strontium yttrium gold germanide SrYAu₂Ge₂ (space group P-3m1, trigonal) | r2SCAN | Bader volume averaged over Sr sites 19.6 Å^3 | Bader volume averaged over Y sites 15.7 Å^3 | Bader volume averaged over Au sites 28.1 Å^3 | Bader volume averaged over Ge sites 24.2 Å^3
barium bismuth americium oxide Ba₂BiAmO₆ (space group C2/m, monoclinic) | r2SCAN | conduction-band effective mass along b 1.3 m0 | electron effective mass along a direction 4° from [100] 4.6 m0
KGd2CuSe4 (space group Cmcm) | r²SCAN+rVV10 | ratio of bulk modulus to shear modulus 1.80 | longitudinal sound velocity vL 3.83 km/s | shear-wave speed cs 2.17 km/s | mean acoustic wave velocity 2.41 km/s | Debye temperature 243 K | minimum lattice thermal conductivity κ_min 0.52 W/(m·K)
titanium phosphide TiP₄ (space group Cmmm, orthorhombic) | HSE06+D3(BJ) | ΔEf -0.4 eV/atom
barium zirconate (space group I4/mcm, tetragonal) | HSE06 | ΔEf -3.4 eV/atom; vs experimental value: BaZrO3 (cubic perovskite, Pm-3m): formation enthalpy -1780 kJ/mol (powder, 298.15 K, emf third-law analysis combined with binary oxide data)
C12H8O4Pb (space group C2/c) | r²SCAN+rVV10 | bulk modulus 22 GPa
iron thioaluminate (space group I-42m, tetragonal) | r²SCAN shifted to the HSE06 gap | refractive index n (λ → ∞) 2.08 | ε∞ 4.34 | n(589 nm) 2.14 | Δn(λ → ∞) 0.031 | birefringence (λ = 589 nm) 0.034 | constringence 27
Ta2Mo2CoIrRh2 (space group Pmmm), 1 + 1 superlattice | PET-OMat-S (machine-learned potential) | average volume per atom 15 Å^3/atom
β-zinc orthoarsenite, calculated at 600 K | r2SCAN | median phonon mean free path for heat conduction 8.6 nm | median group velocity of heat-carrying phonons 1.9 km/s | median τ of heat-carrying phonons 4.5 ps
niobium tungsten tin sulfide NbWSnS₆, isolated sheet | mBEEF | electron work function 6.1 eV
Ba₂PbYCu₃O₇ (space group Cm, monoclinic) | r2SCAN | minimum copper–oxygen bond distance d_min 1.79 Å | minimum lead–oxygen bond distance d_min 2.17 Å | minimum yttrium–oxygen bond distance d_min 2.39 Å | minimum barium–oxygen bond distance d_min 2.67 Å
lithium cobalt selenide LiCoSe₂ (space group P-3m1, trigonal) | r2SCAN | calculated energy gap 0.6 eV
Nb3SiS6 (space group P6322) | r2SCAN | niobium 4d density of states at the Fermi energy per eV per niobium atom 0.56 | silicon 3p density of states at the Fermi energy per eV per silicon atom 0.054 | sulfur 3p density of states at the Fermi energy per eV per sulfur atom 0.081
La-Pd-Au compound LaPd₆Au₅ (space group Immm, orthorhombic) | r2SCAN | calculated Eg^SOC 0.00 eV
strontium manganese chromium nitride Sr₂MnCrN₄ (space group Pmmn, orthorhombic) | r²SCAN shifted to the HSE06 gap | calculated absorption onset energy minus bandgap 0.14 eV | lowest photon energy with direct absorption coefficient α_dir ≥ 10 μm⁻¹ 1.95 eV | linear absorption coefficient (direct transitions, 589 nm) 16 per μm | maximum theoretical PV efficiency for a 0.5-micrometer-thick absorber (direct absorption only) 26.1 %
silver zinc indium sulfide Ag₂ZnIn₂S₅ (space group Cm, monoclinic), calculated at 300 K | r2SCAN | phonon frequency at 50% of cumulative κ_lat (grain size 100 nm) 47 cm⁻¹ | phonon frequency at 90% of cumulative κ_lat (grain size 100 nm) 125 cm⁻¹